DFT results

## Ni6AlB3 in Cmc21
DFT (r2SCAN) results
volume: 9.5 Å3/atom

## BCHfNi in P4/nmm, no. 129
DFT (r2SCAN) results
heat of formation: -0.68 eV atom⁻¹

## O7P2Ru in P-1, no. 2, T/K = 600
DFT (r2SCAN) results
a-axis κph within one 100 nm crystallite: 3.6 W/m·K
lattice thermal conductivity κL of an individual 100 nm crystallite along the b axis: 3.0 W/m·K
lattice thermal conductivity along the c axis within a single 100 nm grain: 2.6 W/m·K

## Ca2ZrWO6 in P21/c
r²SCAN+U results
theoretical minimum direct band gap: 1.78 eV
theoretical energy gap including spin-orbit interaction: 1.60 eV

## Se3TeV2 in Pm, no. 6
hybrid DFT (HSE06) results
theoretical electronic band gap: 0.00 eV

## HfTi3Ni2Si4 in Amm2
MACE-MPA-0 (machine-learned potential) results
heat of formation: -0.75 eV atom⁻¹

## NbPd5Zr6 in Immm, no. 71
DFT (r2SCAN) results
volume: 18.8 Å3/atom

## EuHfS3 in Pnma, no. 62
DFT (r2SCAN) results
bulk modulus K: 78 GPa

## AsBiCa4Mg2Sb2 in Pm, no. 6
hybrid DFT (HSE06) results
softest optical mode frequency at q = 0 (negative if unstable): 59.23 cm^-1

## Au3TaTe4 in P-43m, no. 215
r²SCAN+rVV10 and r²SCAN results
frequency of the strongest Raman-active phonon: 160 cm^-1
area % of the strongest Raman peak: 51
Raman efficiency dS/dΩ of the most intense line: 8700 ×10⁻⁹ per cm per sr
Raman efficiency (total): 17000 ×10⁻⁹ per cm per sr
Tr(ε∞)/3: 9.64

## Li2CdSTe in P3m1
PET-OMat-S (machine-learned potential) results
heat of formation: -0.88 eV atom⁻¹

## rock-salt SrTe in Fm-3m, no. 225
rev-vdW-DF2 results
bulk modulus K: 35 GPa
experiment: bulk modulus 40 GPa (powder, high-pressure X-ray diffraction)

## Al8Cr4Yb in I4/mmm, no. 139
DFT (r2SCAN) results
EFG tensor eigenvalue Vzz for Cr: -3.52 ×10²¹ V/m²
asymmetry parameter of the electric field gradient at Cr: 0.36
modulus of the chromium nuclear quadrupole coupling e²Qq/h: 12.8 MHz
highest ν_NQR(Cr): 6.52 MHz

## β-P2W, +2% biaxial strain in (100), no Poisson relaxation
DFT (r2SCAN) results
softest optical mode frequency at q = 0 (negative if unstable): 151.6 cm^-1

## CsLuO8W2 in P2/c, no. 13, T/K = 300
DFT (r2SCAN) results
median heat-carrier MFP: 8.0 nm
median heat-carrier speed: 1.8 km s⁻¹
median lifetime of the phonons responsible for heat conduction: 5.3 ps

## Pb2InGeS5 in Cmc21
DFT (r2SCAN) results
Pb 6s orbital occupancy per atom: 1.9
centroid of the occupied Pb 6s PDOS (EF = 0): -8.62 eV
Pb 6p orbital occupancy per atom: 1.4
In 5s orbital occupancy per atom: 1.0
centroid of the occupied In 5s PDOS (EF = 0): -7.25 eV
In 5p orbital occupancy per atom: 1.5

## AlAsCdSe in R3m, no. 160, Se-on-As antisite defect (SeAs)
hybrid DFT (HSE06) results
charge-state transition level (+/0) referenced to the VBM: 1.99 eV
charge-state transition level (+/0) under the CBM: 0.02 eV

## β-NaFeO2-type CdGeN2
DFT (r2SCAN) results
remark: signs depend on the cell's orientation
e15 component of the piezoelectric stress tensor: -0.41 C m⁻²
e24 component of the piezoelectric stress tensor: -0.38 C m⁻²
e31 component of the piezoelectric stress tensor: -0.48 C m⁻²
e32 component of the piezoelectric stress tensor: -0.55 C m⁻²
e33 component of the piezoelectric stress tensor: 0.86 C m⁻²

## zinc-blende GeSn, +4.5% biaxial strain in (001), no Poisson relaxation
hybrid DFT (HSE06) results
energy relative to the unstrained structure: 41.64 meV/atom
mean in-plane stress (negative in compression): 4.654 GPa

## Mo5Ta2 in R-3m, no. 166, (10-17) face
DFT (r2SCAN) results
workfunction: 4.57 eV

## C5H3ClCuN2O2 in Pbcm, no. 57
r²SCAN+rVV10 results
conduction-band mass along the layers: 3.3 m_0
DOS effective mass md* of the conduction band: 6.4 m_0
effective density of states for electrons at room temperature: 4.1e+20 cm^-3
energy difference from the first conduction band to the next with the same spin: 0.00 eV
valence-band hole effective mass: 2.8 m_0
effective mass of holes within the layers: 1.9 m_0

## GeLaSi in Imma, no. 74
DFT (r2SCAN) results
CIELAB lightness L*: 78
CIE 1976 a* coordinate: 2
CIELAB b*: 7
C*: 7

## BaF5Y in C2/c, no. 15
DFT (r2SCAN) results
theoretical direct-gap volume deformation potential aV: -3.35 eV
bulk modulus: 77.2 GPa

## Cu2O5Tm2 in Pna21, no. 33
DFT (r2SCAN) results
conduction-band effective mass: 9.50 m_0